Simulation summary

r2SCAN+U predicts that Ba4Mn2O7 (Cmce) (at 300 K) has a frequency below which phonons contribute 50% of κL in 100 nm grains of 61 cm⁻¹ and a frequency below which phonons contribute 90% of κL in 100 nm grains of 219 cm⁻¹.
r2SCAN gives AuPdTa (Imm2, orthorhombic) a 44 component of the elastic stiffness tensor in Voigt notation of 130 GPa, a 55 component of the elastic stiffness tensor in Voigt notation of 64.4 GPa and a 66 component of the elastic stiffness tensor in Voigt notation of 122 GPa.
HSE06 gives Ce3ReN6 (Cmc21) a magnitude of the largest Ce magnetic moment within atomic spheres of 0.52 μB.
r2SCAN predicts that ordered Mg0.2Zn0.8Se (P3m1, trigonal) has a largest linear electro-optic coefficient of 1.91 pm/V, a largest EO figure of merit n³r of 26.8 pm/V and a maximum electro-optic figure of merit n³r/ε (ε along the field) of 3.01 pm/V.
PBEsol gives F6PbTi (Fm-3m, cubic) (+3% [001] uniaxial strain) (remark: doubtful) a birefringence (ne − no) of -0.005.
r2SCAN+rVV10 gives Pnma SrCaSn(100) on R-3m Sr3P2O8(0001) a work per unit area to separate the interface into two free surfaces of 1.04 J m⁻², a shortest interfacial contact distance of 2.55 Å and a dipole potential step across the interface of 1.93 eV.
r2SCAN+rVV10 gives WSi2(110) on Sb2Te(0001), fit 2 a work per unit area to separate the interface into two free surfaces of 1.76 J m⁻², a shortest interfacial contact distance of 2.70 Å and a contact potential Vc of 0.0393 eV.
r2SCAN+D3(BJ) gives a two-dimensional crystal of Pt3S3Se5V (Cm, monoclinic) (thickness 1 layer) a highest spin moment of any atom of 1.262 μB.
r2SCAN predicts that Cu3S4Sb (Pmn21, orthorhombic) has a magnetization M of 0.00 μB per atom.
r2SCAN+U gives the (001) DyNaNiO6W surface (P21, monoclinic) (top layer half a layer of Na2O2, then 2 O) a specific surface energy of 0.82 J m⁻².
PBEsol gives Al3AsGa5N7 (P3m1, trigonal) a ΔEf of -0.67 eV per atom.
r2SCAN predicts that the (10-11) 2H-CSi surface (P63mc, hexagonal) (top layer Si, then C) has an avg. surface energy γs of 3.77 J m⁻² and a directionally averaged mean tensile surface stress f of -0.7 N/m. Experimentally, CSi (phase not stated) has a mean surface energy of 2.8 J/m² (ceramic).
r2SCAN predicts that Ca2InPt4Sn3 (P-4m2, tetragonal) has an average volume of calcium atoms by Bader partitioning of 14.9 Å³, an average volume of platinum atoms by Bader partitioning of 27.5 Å³, an average volume of indium atoms by Bader partitioning of 19.6 Å³ and an average volume of tin atoms by Bader partitioning of 21.1 Å³.
HSE06 gives K4MgP14 (P1, triclinic) a calculated minimum direct band gap of 3.11 eV.
r2SCAN with HSE06's shift predicts that glassy Te36Ge34Si30 (remark: a learned potential made the glass) has a real part of the refractive index at 1550 nm of 4.159.
r2SCAN gives the (001) Ag2Cr2MnSe6 surface (C2/m, monoclinic) (top layer half a layer of Ag, then 3 Se) a WF of 4.04 eV.
optB86b-vdW predicts that AlPt (C2/m, monoclinic) (remark: doubtful: it includes the strain energy of another functional's geometry) has a ΔEf of -0.98 eV per atom. Experimentally, AlPt (P213) has a formation enthalpy of -47.95 kcal/mol (298 K).
r2SCAN gives F6IrMg (R-3, rhombohedral) a crystal density of 5.51 g/cc, a ΔE vs. competing phases of -58 meV/atom and an energy of cohesion of 4.25 eV per atom.
r2SCAN+rVV10 predicts that AgK2S4V (Fddd, orthorhombic) has a magnetization M of 0.00 μB per atom.
r2SCAN+U+rVV10 gives Bi2HfNiO6 (R3, rhombohedral) a volume of 15.2 Å^3/atom.
r2SCAN gives Ca3MgO4 (Cmmm) (+1.6% uniaxial strain along [001], other dimensions held) a static dielectric constant ε0 of 20.7. Experimentally, Ca3MgO4 (alloy, Fm-3m) has a static permittivity of 10 (film, 15 nm, capacitance-voltage).
r2SCAN gives BaO9S3 (P21, monoclinic) (remark: signs depend on the cell's orientation) a r22 (electronic contribution) of 1.12 pm/V, a r32 (electronic contribution) of -0.52 pm/V, a r43 (electronic contribution) of -0.50 pm/V, a r61 (electronic contribution) of 0.43 pm/V, a r12 (electronic contribution) of 0.42 pm/V and a r41 (electronic contribution) of -0.02 pm/V.
r2SCAN gives Ca5Ge2Po2 (Cmce, orthorhombic) a B0 of 41 GPa.
r2SCAN gives CaPdSn2Zn (I-4m2, tetragonal) an ωp of 5.18 eV, a root mean square (RMS) electron velocity on the Fermi surface of 8.15 ×10⁵ m/s, an electrical resistivity times electron MFP of 15.5 ×10⁻¹⁶ Ω m², a minimum plasma frequency of 4.95 eV, a largest principal value of ωp of 5.62 eV and a product of bulk resistivity and mean free path (ρ0λ) along the optimal axis of 12.6 ×10⁻¹⁶ Ω m².
r2SCAN+U gives NaW7O17(PO4)2 (P1) a DOS at the Fermi level of 0.076 per eV per atom.
r2SCAN + spin-orbit coupling predicts that ClO6PaTe (Imma, orthorhombic) has a r2SCAN band gap with spin-orbit coupling of 2.41 eV.
r2SCAN predicts that FeNb2PtSn2 (I-42d, tetragonal) has a square of the largest thickness-shear coupling factor k of 13.0 %, a thin-film piezo coefficient e31f (max.) of 2.59 C/m² and a largest energy harvesting figure of merit e31,f²/ε of 18.3 GPa.
r2SCAN+rVV10 predicts that AgHgKSe2 (C2/m, monoclinic) has a CBM effective mass of 0.17 m_0.
r2SCAN+rVV10 predicts that Br6In3NaRb2 (C2/m, monoclinic) has a volume of 35.2 Å^3/atom.
r2SCAN shifted to the HSE06 gap predicts that GaN3Sr3 (P63/m, hexagonal) has a calculated excess of the optical onset over the energy gap of 0.32 eV, an optical absorption edge at 10 μm⁻¹ (direct transitions only) of 2.69 eV, a coefficient of direct absorption for 589 nm light of 5.6 per μm and an ideal solar cell efficiency for a 0.5 μm thick absorber with direct absorption only of 21.7 %.
a dielectric-dependent hybrid + spin-orbit coupling gives the SrSnO3/SrTiO3 heterojunction on a (001) GdScO3 substrate (remark: this method failed a lab check: barrier for electrons) a conduction band offset of SrTiO3 with respect to SrSnO3 of -0.066 eV.
r2SCAN shifted to the HSE06 gap predicts that CaAsF5 (P21/c) has a static index of refraction (electronic only) of 1.55, a clamped-ion dielectric permittivity ε(∞) of 2.41, an index of refraction n for 589 nm light of 1.57, a Δn (long-wavelength limit) of 0.038, a birefringence at 589 nm of 0.041 and a νd of 53.